## LaPt2 (space group Cmmm)
PBE results
ΔEf: -1.0 eV per atom

## RbCrRe2As3 (space group P21/m)
r2SCAN+rVV10 results
theoretical density: 7.57 g/cm^3
cohesive energy per atom: 4.49 eV per atom

## TiNbWAl5 (space group P4/mmm)
PET-MAD-S 1.6 (machine-learned potential) results
c44: 80.85 GPa
Poisson's ratio νH in the Hill approximation: 0.323

## breithauptite (NiSb) (space group P63/mmc), -3% uniaxial strain along [0001]
PBEsol results
lattice parameter along the a axis: 3.953 Å
c lattice constant: 4.920 Å
theoretical density: 9.002 g/cm^3
average nearest-neighbor distance: 2.526 Å
shortest Sb–neighbor distance in the first coordination shell: 2.593 Å
longest Sb bond length in the first coordination shell: 2.593 Å
experiment: unstrained NiSb (NiAs type (B8), P63/mmc): a = 3.942, c = 5.155 Å (50 at.% Sb); unstrained NiSb (breithauptite, P63/mmc): density = 8.42 g/cm³ (natural mineral, minor Co and As)

## KNbS2 (space group P63/mmc)
r2SCAN results
calculated direct band gap: 1.39 eV

## CaLuMnGe2 (space group Cmcm)
r2SCAN results
ΔEf: -0.7 eV per atom

## (100)-oriented B2 TiBe surface
r2SCAN results
specific surface energy: 2.8 J m⁻²

## B3N2P (space group I-4m2)
GLLB-SC results
effective mass of electrons: 0.45 m_e

## SnO, doped with 10^19.6 cm⁻³ Li, grown at 700 °C with anion share 1
HSE (33% exact exchange) defect energies in mass action results
remark: in holes, at the solubility limit
log₁₀(doping limit/cm⁻³): 19.62

## antifluorite Na2Se (space group Fm-3m), at 1 GPa
GW (G₀W₀@PBEsol) results
calculated band gap: 3.8 eV

## PCl4 (space group P1)
r2SCAN+D4 results
calculated band gap: 2.6 eV

## ScInAl2N4 (space group P4mm), same cell size and shape as ScGaAl2N4
PW91 results
calculated band gap: 0.3 eV

## ZrIrAl (space group P-62m)
r2SCAN results
calculated band gap: 0.0 eV

## Rb2BaBeI6 (space group Cmc21)
HSE06 results
calculated band gap: 4.7 eV

## 2H-tungsten ditelluride, 2D sheet, 2-layer
rev-vdW-DF2 results
cleavage energy: 0.4 J m⁻²

## TaNbMo2 (space group Fm-3m)
PET-MAD-S 1.6 (machine-learned potential) results
compression modulus: 160 GPa

## AsTe2O6F (space group Pmn21)
r2SCAN+D4 results
remark: without LO-TO splitting
highest-frequency Γ mode without LO–TO splitting: 900 cm^-1

## MgSb2O6 (space group Cmmm)
PBE results
V/N: 12 Å³ per atom
experiment: MgSb2O6 (P42/mnm): volume = 10.97 Å³/atom (diffraction)

## ZrC6 (space group Im-3m)
PBE results
theoretical density: 5.30 g/cm^3
E_compound − E_competing phases: 1712 meV per atom
cohesive energy per atom: 6.16 eV per atom
electronic density of states at the Fermi level N(EF): 0.60 per eV per atom

## NaSbN2 (space group I-42d)
r2SCAN results
net spin moment: 0.0 μB per atom

## Ta2FeB2 (space group P4/mbm)
PBEsol+DMFT at 600 K with a fixed double counting results
magnetic-ion character at the poorer band edge in DMFT, set to 0 if gapless or if a wide band determines the gap: 0.0 %
DMFT average long-lived local moment per Fe atom: 1.6 μ_B

## Li2CuP (space group P63/mmc)
PBEsol results
compression modulus: 66 GPa

## rhodium oxyhydroxide (space group Pmn21)
r2SCAN+rVV10 results
net spin moment: 0.0 μB per atom

## CrTiO4 (space group Pmn21)
r2SCAN results
theoretical density: 4.57 g/cm^3
E_compound − E_competing phases: 29 meV per atom
cohesive energy per atom: 5.98 eV per atom
electronic density of states at the Fermi level N(EF): 0.12 per eV per atom

## chalcopyrite-type zinc tin antimonide
HSE06 results
calculated band gap: 0.5 eV
experiment: band gap = 0.4 eV

## HfAl2 (space group I4/mmm), same cell size and shape as TiAl2
PBE results
density of states within about 0.2 eV of the Fermi energy: 0.374 states/eV per atom
average Fermi velocity: 6.104 10⁵ m/s

## MgPdPt3In3 (space group R-3m)
PBEsol results
V/N: 17 Å³ per atom

## Ba2CrO3I (space group P4/nmm)
r2SCAN+rVV10 results
theoretical density: 5.91 g/cm^3
cohesive energy per atom: 5.20 eV per atom

## K4AgPbBi2 (space group Pma2)
r2SCAN+rVV10, from the Fermi surface results
average plasma frequency: 2.01 eV

## W2N (space group I41/amd)
PET-OMat-S (machine-learned potential) results
lowest q = 0 optical phonon frequency ν_opt (minus sign if imaginary): 100.7 cm^-1

## ScIr2Sb (space group I4/mmm)
r2SCAN results
calculated band gap: 0.0 eV

## NaLi2Bi (space group Fm-3m)
r2SCAN results
ion-clamped dielectric constant: 9.69
wavenumber of the lowest optical phonon at the Γ point: 125 cm^-1
maximum phonon frequency ω_max at Γ (with NAC): 288 cm^-1
average frequency of the IR-active modes: 132 cm^-1